{"compound": "Y4PtTe2S", "space_group": "P2/m, No. 10", "method": "r2SCAN+rVV10", "states at the Fermi level per eV per atom of its element (Y 4d)": 0.75, "states at the Fermi level per eV per atom of its element (Pt 5d)": 0.099, "states at the Fermi level per eV per atom of its element (Te 5s)": 0.006, "states at the Fermi level per eV per atom of its element (Te 5p)": 0.11, "states at the Fermi level per eV per atom of its element (S 3p)": 0.043}
{"compound": "Ba2Cu3Ge5", "space_group": "Ibam, No. 72", "method": "r2SCAN", "absorption of a small sphere in water (400 to 700 nm) [μm²/μm³]": 16, "absorption of a small sphere in water (700 to 1350 nm) [μm²/μm³]": 6.2}
{"compound": "CaCd", "space_group": "Pnma, No. 62", "method": "r2SCAN", "volume [Å³ per atom]": 29.8}
{"compound": "LaNi5In", "space_group": "P63/mmc, No. 194", "method": "r2SCAN", "volume [Å³ per atom]": 14.8}
{"compound": "ZnGa4Al4", "space_group": "I4/mmm, No. 139", "method": "r2SCAN", "states at the Fermi level [per eV per atom]": 0.37}
{"compound": "amorphous aluminum-hafnium-oxygen (25 at.% Al, 12.5 at.% Hf and 62.5 at.% O)", "system": "Ag in an interstitial position, averaged over sites", "method": "r2SCAN", "remark": "the same calculation in HSE06 failed its lab check; a learned potential made the glass", "transition level above valence band (+3/+2) [eV]": -0.12, "transition level above valence band (+2/+1) [eV]": 0.34, "transition level above valence band (+1/0) [eV]": 3.91, "transition level above valence band (0/-1) [eV]": 3.15, "transition level above valence band (+3/+1) [eV]": 0.11, "transition level above valence band (+1/-1) [eV]": 3.53}
{"compound": "NaAcCoO4", "space_group": "P21/m", "method": "r2SCAN+U", "nearest neighbours (Co–O) [Å]": 1.78, "nearest neighbours (Na–O) [Å]": 2.24, "nearest neighbours (Ac–O) [Å]": 2.48}
{"compound": "TiNbGa", "space_group": "P63/mmc, No. 194", "system": "(21-30) slab", "method": "r2SCAN", "work function [eV]": 4.29}
{"compound": "Mo3NiB3", "space_group": "Cmcm, No. 63", "system": "Cr substituting for Mo (15-fold site), substitution level 1/18", "method": "HSE06", "substitution energy [eV]": 1.51}
{"compound": "P4/nmm CuMnAs(100) on P-3m1 MgCl2(0001)", "method": "r2SCAN+rVV10", "shortest distance across [Å]": 3.07, "interface dipole [eV]": 0.748}
{"compound": "CdInPuCl6", "space_group": "P-31c, No. 163", "method": "r2SCAN+rVV10", "sizes of spin moments (with spin-orbit coupling, Pu) [μB]": 4.55, "net spin moment (with spin-orbit coupling) [μB per formula unit]": 4.86}
{"compound": "double perovskite Ba2MnWO6", "method": "r2SCAN+U", "formation energy [eV per atom]": -2.79}
{"compound": "LaSF", "space_group": "P4/nmm", "method": "PBEsol", "volume [Å³ per atom]": 18.5, "experimental value": "volume 18.96 Å³/atom (diffraction)"}
{"compound": "ZnNiF4", "space_group": "P-1, No. 2", "method": "r2SCAN+U", "mean phonon frequency (Zn) [cm-1]": 186, "mean phonon frequency (Ni) [cm-1]": 216, "mean phonon frequency (F) [cm-1]": 302}
{"compound": "Ti5CoZn4", "space_group": "P4/mmm, No. 123", "method": "r2SCAN with spin–orbit coupling", "magnetic anisotropy energy [meV per magnetic atom]": -0.046, "spin magnetisation [T]": 0.12}
{"compound": "SrCdInBi2", "space_group": "R-3m, No. 166", "method": "r2SCAN", "formation energy [eV per atom]": -0.49}